Simulation summary

At the PET-OMAD-S (machine-learned potential) level, Ga3P2As (No. 44) shows a wavenumber of the lowest-lying optical phonon at the Brillouin zone centre (negative if imaginary) of 80.26 cm^-1, a mean coefficient of linear thermal expansion at room temperature of 4.828 ppm/K, a Grüneisen coefficient at a temperature of 300 K of 0.592, an isobaric heat capacity Cp at room temperature of 134.82 J/(mol K) and an entropy S at T = 298.15 K of 175.14 J/(mol K).
At the r2SCAN meta-GGA level, InGaPAs (Pmm2) shows a wavenumber of the lowest-lying optical phonon at the Brillouin zone centre (negative if imaginary) of 69.97 cm^-1, a mean coefficient of linear thermal expansion at room temperature of 5.488 ppm/K, a Grüneisen coefficient at a temperature of 300 K of 0.736, an isobaric heat capacity Cp at room temperature of 91.88 J/(mol K) and an entropy S at T = 298.15 K of 128.32 J/(mol K).
According to DFT (PBEsol), Zr3Au (No. 123) has a wavenumber of the lowest-lying optical phonon at the Brillouin zone centre (negative if imaginary) of 82.63 cm^-1, a mean coefficient of linear thermal expansion at room temperature of 8.824 ppm/K, a Grüneisen coefficient at a temperature of 300 K of 1.622, an isobaric heat capacity Cp at room temperature of 99.72 J/(mol K) and an entropy S at T = 298.15 K of 164.56 J/(mol K).
According to PET-OMAD-S (machine-learned potential), In2SbBi (No. 122) has a wavenumber of the lowest-lying optical phonon at the Brillouin zone centre (negative if imaginary) of 30.03 cm^-1, a mean coefficient of linear thermal expansion at room temperature of 3.962 ppm/K, a Grüneisen coefficient at a temperature of 300 K of 0.390, an isobaric heat capacity Cp at room temperature of 97.40 J/(mol K) and an entropy S at T = 298.15 K of 189.96 J/(mol K).
At the PET-OMAD-S (machine-learned potential) level, Mo3Cu (No. 65) shows a wavenumber of the lowest-lying optical phonon at the Brillouin zone centre (negative if imaginary) of 64.52 cm^-1, a mean coefficient of linear thermal expansion at room temperature of 7.802 ppm/K, a Grüneisen coefficient at a temperature of 300 K of 1.998, an isobaric heat capacity Cp at room temperature of 94.88 J/(mol K) and an entropy S at T = 298.15 K of 124.28 J/(mol K).
According to PET-OMAD-S (machine-learned potential), hR24-tungsten triboride (WB3) has a wavenumber of the lowest-lying optical phonon at the Brillouin zone centre (negative if imaginary) of 159.2 cm^-1, a mean coefficient of linear thermal expansion at room temperature of 5.277 ppm/K, a Grüneisen coefficient at a temperature of 300 K of 1.543, an isobaric heat capacity Cp at room temperature of 60.44 J/(mol K) and an entropy S at T = 298.15 K of 50.28 J/(mol K).
At the r2SCAN meta-GGA level, ordered In0.5Al0.5As0.25P0.75 (No. 115) shows a wavenumber of the lowest-lying optical phonon at the Brillouin zone centre (negative if imaginary) of 64.00 cm^-1, a mean coefficient of linear thermal expansion at room temperature of 4.354 ppm/K, a Grüneisen coefficient at a temperature of 300 K of 0.640, an isobaric heat capacity Cp at room temperature of 43.96 J/(mol K) and an entropy S at T = 298.15 K of 54.82 J/(mol K).
According to DFT (PBEsol), ScNb2B6 (No. 191) has a wavenumber of the lowest-lying optical phonon at the Brillouin zone centre (negative if imaginary) of 239.5 cm^-1, a mean coefficient of linear thermal expansion at room temperature of 5.018 ppm/K, a Grüneisen coefficient at a temperature of 300 K of 1.442, an isobaric heat capacity Cp at room temperature of 141.39 J/(mol K) and an entropy S at T = 298.15 K of 100.44 J/(mol K).
According to DFT (PBEsol), titanium trialuminide (TiAl3) (No. 47) has a wavenumber of the lowest-lying optical phonon at the Brillouin zone centre (negative if imaginary) of 105.4 cm^-1, a mean coefficient of linear thermal expansion at room temperature of 11.93 ppm/K, a Grüneisen coefficient at a temperature of 300 K of 1.560, an isobaric heat capacity Cp at room temperature of 92.28 J/(mol K) and an entropy S at T = 298.15 K of 98.60 J/(mol K). Measurements on TiAl3 (I4/mmm) find a linear thermal expansion coefficient of 13.5 10⁻⁶/K. Measurements on TiAl3 (γ, I4/mmm) find a standard entropy of 94.6 J/(mol K) (298 K). Measurements on TiAl3 (I4/mmm) find a heat capacity of 98.38 J/(mol K) (298 K).
According to PET-OMAD-S (machine-learned potential), TiTaMo2 (No. 216) has a wavenumber of the lowest-lying optical phonon at the Brillouin zone centre (negative if imaginary) of 157.1 cm^-1, a mean coefficient of linear thermal expansion at room temperature of 6.707 ppm/K, a Grüneisen coefficient at a temperature of 300 K of 1.609, an isobaric heat capacity Cp at room temperature of 94.28 J/(mol K) and an entropy S at T = 298.15 K of 125.24 J/(mol K).
According to DFT (PBEsol), GeSi11 (No. 25) has a wavenumber of the lowest-lying optical phonon at the Brillouin zone centre (negative if imaginary) of 93.05 cm^-1, a mean coefficient of linear thermal expansion at room temperature of 2.234 ppm/K, a Grüneisen coefficient at a temperature of 300 K of 0.370, an isobaric heat capacity Cp at room temperature of 242.9 J/(mol K) and an entropy S at T = 298.15 K of 251.4 J/(mol K).
At the r2SCAN meta-GGA level, A15 Ta3Au (No. 223) shows a wavenumber of the lowest-lying optical phonon at the Brillouin zone centre (negative if imaginary) of 77.64 cm^-1, a mean coefficient of linear thermal expansion at room temperature of 7.210 ppm/K, a Grüneisen coefficient at a temperature of 300 K of 1.992, an isobaric heat capacity Cp at room temperature of 101.64 J/(mol K) and an entropy S at T = 298.15 K of 172.16 J/(mol K).
At the DFT (PBEsol) level, Cu2SiS2Se (Imm2) shows a wavenumber of the lowest-lying optical phonon at the Brillouin zone centre (negative if imaginary) of 67.32 cm^-1, a mean coefficient of linear thermal expansion at room temperature of 8.392 ppm/K, a Grüneisen coefficient at a temperature of 300 K of 1.077, an isobaric heat capacity Cp at room temperature of 134.10 J/(mol K) and an entropy S at T = 298.15 K of 179.82 J/(mol K).
According to r2SCAN meta-GGA, Ga4As3Bi (P-43m) has a wavenumber of the lowest-lying optical phonon at the Brillouin zone centre (negative if imaginary) of 58.78 cm^-1, a mean coefficient of linear thermal expansion at room temperature of 6.980 ppm/K, a Grüneisen coefficient at a temperature of 300 K of 0.835, an isobaric heat capacity Cp at room temperature of 189.04 J/(mol K) and an entropy S at T = 298.15 K of 282.72 J/(mol K).
According to PET-OMAD-S (machine-learned potential), WV2Si6 (No. 21) has a wavenumber of the lowest-lying optical phonon at the Brillouin zone centre (negative if imaginary) of 162.0 cm^-1, a mean coefficient of linear thermal expansion at room temperature of 7.769 ppm/K, a Grüneisen coefficient at a temperature of 300 K of 1.611, an isobaric heat capacity Cp at room temperature of 191.70 J/(mol K) and an entropy S at T = 298.15 K of 179.64 J/(mol K).
At the PET-OMAD-S (machine-learned potential) level, B4P2AsSb (P-4m2) shows a wavenumber of the lowest-lying optical phonon at the Brillouin zone centre (negative if imaginary) of 118.9 cm^-1, a mean coefficient of linear thermal expansion at room temperature of 3.442 ppm/K, a linear thermal expansion coefficient perpendicular to the c axis at room temperature of 4.392 ppm/K, a CTE ∥ c at room temperature of 1.544 ppm/K, a Grüneisen coefficient at a temperature of 300 K of 0.692 and an isobaric heat capacity Cp at room temperature of 134.24 J/(mol K).
At the r2SCAN meta-GGA level, ScCu4In (No. 216) shows a wavenumber of the lowest-lying optical phonon at the Brillouin zone centre (negative if imaginary) of 111.9 cm^-1, a mean coefficient of linear thermal expansion at room temperature of 13.68 ppm/K, a Grüneisen coefficient at a temperature of 300 K of 1.914, an isobaric heat capacity Cp at room temperature of 145.02 J/(mol K) and an entropy S at T = 298.15 K of 201.66 J/(mol K).
At the DFT (PBEsol) level, TiHf2B6 (P6/mmm) shows a wavenumber of the lowest-lying optical phonon at the Brillouin zone centre (negative if imaginary) of 195.1 cm^-1, a mean coefficient of linear thermal expansion at room temperature of 4.774 ppm/K, a Grüneisen coefficient at a temperature of 300 K of 1.352, an isobaric heat capacity Cp at room temperature of 141.57 J/(mol K) and an entropy S at T = 298.15 K of 111.24 J/(mol K).
According to DFT (PBEsol), RuGa2 (No. 139) has a wavenumber of the lowest-lying optical phonon at the Brillouin zone centre (negative if imaginary) of 179.1 cm^-1, a mean coefficient of linear thermal expansion at room temperature of 10.33 ppm/K, a linear thermal expansion coefficient perpendicular to the c axis at room temperature of 9.217 ppm/K, a CTE ∥ c at room temperature of 12.57 ppm/K, a Grüneisen coefficient at a temperature of 300 K of 1.998 and an isobaric heat capacity Cp at room temperature of 71.49 J/(mol K). In the lab, RuGa2 (Fddd) shows a heat capacity of 72.15 J/(mol K) (polycrystal, 300 K, laser flash).
At the PET-OMAD-S (machine-learned potential) level, GaIn2Sb3 (No. 156) shows a wavenumber of the lowest-lying optical phonon at the Brillouin zone centre (negative if imaginary) of 33.73 cm^-1, a mean coefficient of linear thermal expansion at room temperature of 9.684 ppm/K, a Grüneisen coefficient at a temperature of 300 K of 1.025, an isobaric heat capacity Cp at room temperature of 145.86 J/(mol K) and an entropy S at T = 298.15 K of 255.30 J/(mol K).
At the r2SCAN meta-GGA level, alpha-PbO2-type calcium chloride (CaCl2) shows a wavenumber of the lowest-lying optical phonon at the Brillouin zone centre (negative if imaginary) of 51.54 cm^-1, a Grüneisen coefficient at a temperature of 300 K of 0.889, an isobaric heat capacity Cp at room temperature of 71.40 J/(mol K) and an entropy S at T = 298.15 K of 107.28 J/(mol K). When CaCl2 (Pnnm) is measured, the heat capacity is 72.59 J/(mol K) and the standard entropy is 108.4 J/(mol K) (298.15 K, evaluated compilation).
According to r2SCAN meta-GGA, AlIn2N3 (No. 44) has a wavenumber of the lowest-lying optical phonon at the Brillouin zone centre (negative if imaginary) of 111.5 cm^-1, a mean coefficient of linear thermal expansion at room temperature of 3.569 ppm/K, a Grüneisen coefficient at a temperature of 300 K of 0.786, an isobaric heat capacity Cp at room temperature of 108.54 J/(mol K) and an entropy S at T = 298.15 K of 108.66 J/(mol K).
According to DFT (PBEsol), BaYAgTe3 (No. 63) has a wavenumber of the lowest-lying optical phonon at the Brillouin zone centre (negative if imaginary) of 32.78 cm^-1, a mean coefficient of linear thermal expansion at room temperature of 16.76 ppm/K, a Grüneisen coefficient at a temperature of 300 K of 1.518, an isobaric heat capacity Cp at room temperature of 150.00 J/(mol K) and an entropy S at T = 298.15 K of 282.00 J/(mol K).
According to DFT (PBEsol), ordered Sc0.25Ga0.25Al0.5N (No. 8) has a wavenumber of the lowest-lying optical phonon at the Brillouin zone centre (negative if imaginary) of 171.7 cm^-1, a one-third of the trace of the high-frequency dielectric tensor of 5.578, a mean coefficient of linear thermal expansion at room temperature of 3.246 ppm/K, a Grüneisen coefficient at a temperature of 300 K of 0.716, an isobaric heat capacity Cp at room temperature of 34.04 J/(mol K) and an entropy S at T = 298.15 K of 27.86 J/(mol K).
According to DFT (PBEsol), tantalum arsenide (TaAs) (No. 109) has a wavenumber of the lowest-lying optical phonon at the Brillouin zone centre (negative if imaginary) of 125.2 cm^-1, a mean coefficient of linear thermal expansion at room temperature of 6.009 ppm/K, a Grüneisen coefficient at a temperature of 300 K of 1.515, an isobaric heat capacity Cp at room temperature of 46.70 J/(mol K) and an entropy S at T = 298.15 K of 60.22 J/(mol K).
At the r2SCAN meta-GGA level, stishovite (silica) (SiO2) (No. 136) shows a wavenumber of the lowest-lying optical phonon at the Brillouin zone centre (negative if imaginary) of 233.7 cm^-1, a mean coefficient of linear thermal expansion at room temperature of 3.888 ppm/K, a linear thermal expansion coefficient perpendicular to the c axis at room temperature of 5.014 ppm/K, a CTE ∥ c at room temperature of 1.635 ppm/K, a Grüneisen coefficient at a temperature of 300 K of 1.225 and an isobaric heat capacity Cp at room temperature of 41.10 J/(mol K). When it is measured, the linear thermal expansion coefficient is 8 10⁻⁶/K (stishovite, along a, 291 to 773 K), the linear thermal expansion coefficient is 4.1 10⁻⁶/K (stishovite, along c, 298 to 673 K), the Grüneisen parameter is 1.2 (stishovite) and the heat capacity is 42.93 J/(mol K) (stishovite, 298 K).
At the r2SCAN meta-GGA level, TaRhPt2 (No. 123) shows a wavenumber of the lowest-lying optical phonon at the Brillouin zone centre (negative if imaginary) of 88.81 cm^-1, a mean coefficient of linear thermal expansion at room temperature of 8.406 ppm/K, a Grüneisen coefficient at a temperature of 300 K of 2.756, an isobaric heat capacity Cp at room temperature of 99.16 J/(mol K) and an entropy S at T = 298.15 K of 152.60 J/(mol K).
According to DFT (PBEsol), laurite (ruthenium disulfide) (RuS2) (at a pressure of 3 GPa) has a wavenumber of the lowest-lying optical phonon at the Brillouin zone centre (negative if imaginary) of 182.0 cm^-1, a mean coefficient of linear thermal expansion at room temperature of 5.424 ppm/K, a Grüneisen coefficient at a temperature of 300 K of 1.453, an isobaric heat capacity Cp at room temperature of 61.62 J/(mol K) and an entropy S at T = 298.15 K of 54.45 J/(mol K). In experiments on RuS2 (cubic, Pa-3) at ambient pressure, the standard entropy is 48 J/(mol K) (298 K). In experiments on RuS2 (pyrite type, Pa-3) at ambient pressure, the heat capacity is 62.2 J/(mol K) (298 K).
According to r2SCAN meta-GGA, ordered In0.2Al0.8N (No. 44) has a wavenumber of the lowest-lying optical phonon at the Brillouin zone centre (negative if imaginary) of 128.0 cm^-1, a mean coefficient of linear thermal expansion at room temperature of 3.083 ppm/K, a Grüneisen coefficient at a temperature of 300 K of 0.771, an isobaric heat capacity Cp at room temperature of 31.84 J/(mol K) and an entropy S at T = 298.15 K of 24.82 J/(mol K).
At the r2SCAN meta-GGA level, TiWCr2 (No. 225) shows a wavenumber of the lowest-lying optical phonon at the Brillouin zone centre (negative if imaginary) of 218.2 cm^-1, a mean coefficient of linear thermal expansion at room temperature of 6.497 ppm/K, a Grüneisen coefficient at a temperature of 300 K of 1.634, an isobaric heat capacity Cp at room temperature of 94.04 J/(mol K) and an entropy S at T = 298.15 K of 106.92 J/(mol K).
According to r2SCAN meta-GGA, TaCoCuAl (F-43m) has a wavenumber of the lowest-lying optical phonon at the Brillouin zone centre (negative if imaginary) of 149.3 cm^-1, a mean coefficient of linear thermal expansion at room temperature of 8.840 ppm/K, a Grüneisen coefficient at a temperature of 300 K of 1.876, an isobaric heat capacity Cp at room temperature of 93.40 J/(mol K) and an entropy S at T = 298.15 K of 123.92 J/(mol K).
At the DFT (PBEsol) level, strontium carbide-II (SrC2) (No. 15) shows a wavenumber of the lowest-lying optical phonon at the Brillouin zone centre (negative if imaginary) of 54.41 cm^-1, a mean coefficient of linear thermal expansion at room temperature of 12.90 ppm/K, a Grüneisen coefficient at a temperature of 300 K of 0.968, an isobaric heat capacity Cp at room temperature of 62.34 J/(mol K) and an entropy S at T = 298.15 K of 83.40 J/(mol K).